Computed values

Eu<sub>2</sub>PO<sub>3</sub>N (Cmc2<sub>1</sub>) was studied in r2SCAN+rVV10, where its largest atomic moment equals 6.68 μB, its magnetisation equals 1.62 T and its lead of parallel spins over the best other order equals 13 meV per magnetic atom. UScSi (P4/nmm) was studied in r2SCAN meta-GGA (remark: the magnetic order is undecided), where its largest atomic moment equals 0.84 μB, its magnetisation equals 0.00 T, its size of the spin polarisation at Fermi level equals 0.0 % and its lead of parallel spins over the best other order equals -2.2 meV per magnetic atom. Within r2SCAN meta-GGA, CaLuMn4Si4 (P4/mmm) is found to have a largest atomic moment of 3.25 μB, a magnetisation of 0.00 T, a size of the spin polarisation at Fermi level of 0.0 % and a lead of parallel spins over the best other order of -69 meV per magnetic atom. Within DFT (PBEsol), VSe<sub>2</sub> (P-3m1) (remark: the magnetic order is undecided) is found to have a largest atomic moment of 0.31 μB, a magnetisation of 0.00 T, a size of the spin polarisation at Fermi level of 0.0 % and a lead of parallel spins over the best other order of -2 meV per magnetic atom. Within r2SCAN meta-GGA, Mn4Co3Al (R3m) is found to have a largest atomic moment of 3.29 μB, a magnetisation of 1.20 T, a size of the spin polarisation at Fermi level of 100 % and a lead of parallel spins over the best other order of -128 meV per magnetic atom. Within r2SCAN meta-GGA, HfFe<sub>2</sub>Si<sub>2</sub> (Pbcm) is found to have a largest atomic moment of 2.11 μB, a magnetisation of 0.00 T, a size of the spin polarisation at Fermi level of 0.0 % and a lead of parallel spins over the best other order of -57 meV per magnetic atom. Within r2SCAN+U, SrCo(BO3)2 (R-3) is found to have a largest atomic moment of 1.12 μB, a magnetisation of 0.00 T and a lead of parallel spins over the best other order of -4 meV per magnetic atom. Within r2SCAN+U, Fe<sub>3</sub>CrO<sub>6</sub> (R32) (remark: the magnetic order is undecided) is found to have a largest atomic moment of 3.99 μB, a magnetisation of 0.46 T and a lead of parallel spins over the best other order of -156 meV per magnetic atom. MnCuSb<sub>6</sub>Te<sub>2</sub> (P-3m1) was studied in DFT (PBE), where its largest atomic moment equals 3.74 μB, its magnetisation equals 0.00 T, its size of the spin polarisation at Fermi level equals 0.0 % and its lead of parallel spins over the best other order equals -396 meV per magnetic atom. Within r2SCAN meta-GGA, Rb<sub>2</sub>AuSn (Cmcm) is found to have a largest atomic moment of 0.14 μB, a magnetisation of 0.06 T and a size of the spin polarisation at Fermi level of 13 %. Within r2SCAN meta-GGA, Y2CoCH2 (Immm) is found to have a largest atomic moment of 0.92 μB, a magnetisation of 0.00 T, a size of the spin polarisation at Fermi level of 0.0 % and a lead of parallel spins over the best other order of -37 meV per magnetic atom. Within r2SCAN meta-GGA, PaU<sub>2</sub>Sb<sub>2</sub>N<sub>3</sub> (P4/nmm) (remark: the magnetic order is undecided) is found to have a largest atomic moment of 1.55 μB, a magnetisation of 0.29 T, a size of the spin polarisation at Fermi level of 89 % and a lead of parallel spins over the best other order of 2 meV per magnetic atom. Eu2SnCl6 (Immm) was studied in r2SCAN+rVV10 (remark: the magnetic order is undecided), where its largest atomic moment equals 6.89 μB, its magnetisation equals 0.67 T and its lead of parallel spins over the best other order equals 1 meV per magnetic atom. Within r2SCAN meta-GGA, Mg<sub>2</sub>CrB<sub>6</sub> (P6/mmm) is found to have a largest atomic moment of 2.24 μB, a magnetisation of 0.00 T, a size of the spin polarisation at Fermi level of 0.0 % and a lead of parallel spins over the best other order of -76 meV per magnetic atom. Within r2SCAN meta-GGA, CoPt<sub>2</sub>Se<sub>4</sub> (C2/m) is found to have a largest atomic moment of 1.64 μB, a magnetisation of 0.00 T, a size of the spin polarisation at Fermi level of 0.0 % and a lead of parallel spins over the best other order of -13 meV per magnetic atom. CoFeCl4 (Imma) was studied in r2SCAN+rVV10 (remark: the magnetic order is undecided), where its largest atomic moment equals 3.58 μB and its magnetisation equals 0.66 T. V<sub>3</sub>Fe<sub>3</sub>C (Fd-3m) was studied in r2SCAN meta-GGA, where its largest atomic moment equals 2.50 μB, its magnetisation equals 0.67 T, its size of the spin polarisation at Fermi level equals 6 % and its lead of parallel spins over the best other order equals 90 meV per magnetic atom. Cr<sub>3</sub>O<sub>4</sub>(OH)<sub>2</sub> (C2/m) was studied in r2SCAN+U, where its largest atomic moment equals 2.27 μB, its magnetisation equals 1.00 T, its size of the spin polarisation at Fermi level equals 100 % and its lead of parallel spins over the best other order equals 6 meV per magnetic atom. Within r2SCAN+rVV10, KCrMoS<sub>4</sub> (Pm) is found to have a largest atomic moment of 2.48 μB and a magnetisation of 0.00 T. Within r2SCAN+U, KFePdF<sub>6</sub> (P312) (remark: the magnetic order is undecided) is found to have a largest atomic moment of 4.09 μB, a magnetisation of 0.24 T and a lead of parallel spins over the best other order of -7 meV per magnetic atom. Mn<sub>3</sub>Zn<sub>2</sub> (P4/mmm) was studied in r2SCAN meta-GGA (remark: the magnetic order is undecided), where its largest atomic moment equals 3.86 μB, its magnetisation equals 0.63 T and its size of the spin polarisation at Fermi level equals 34 %. Experimentally, MnO2 (rutile, P42/mnm) has an ordered moment of 2.34 μB (for Mn, neutron scattering). MnO<sub>2</sub> (C2/m) was studied in r2SCAN meta-GGA (remark: the magnetic order is undecided), where its largest atomic moment equals 2.58 μB, its magnetisation equals 0.16 T and its lead of parallel spins over the best other order equals -11 meV per magnetic atom. Within r2SCAN meta-GGA, EuMg<sub>2</sub>FeH<sub>8</sub> (P-3m1) (remark: the magnetic order is undecided) is found to have a largest atomic moment of 6.73 μB, a magnetisation of 0.74 T and a lead of parallel spins over the best other order of 3 meV per magnetic atom. Measurements on Mn0.5Cr0.5O2 (alloy, orthorhombically distorted rutile, CaCl2 type, Pnnm) find a saturation moment per atom of 0.107 μB. Within r2SCAN+U, MnCrO4 (Pc) is found to have a largest atomic moment of 2.68 μB, a magnetisation of 0.95 T and a lead of parallel spins over the best other order of 13.1 meV per magnetic atom.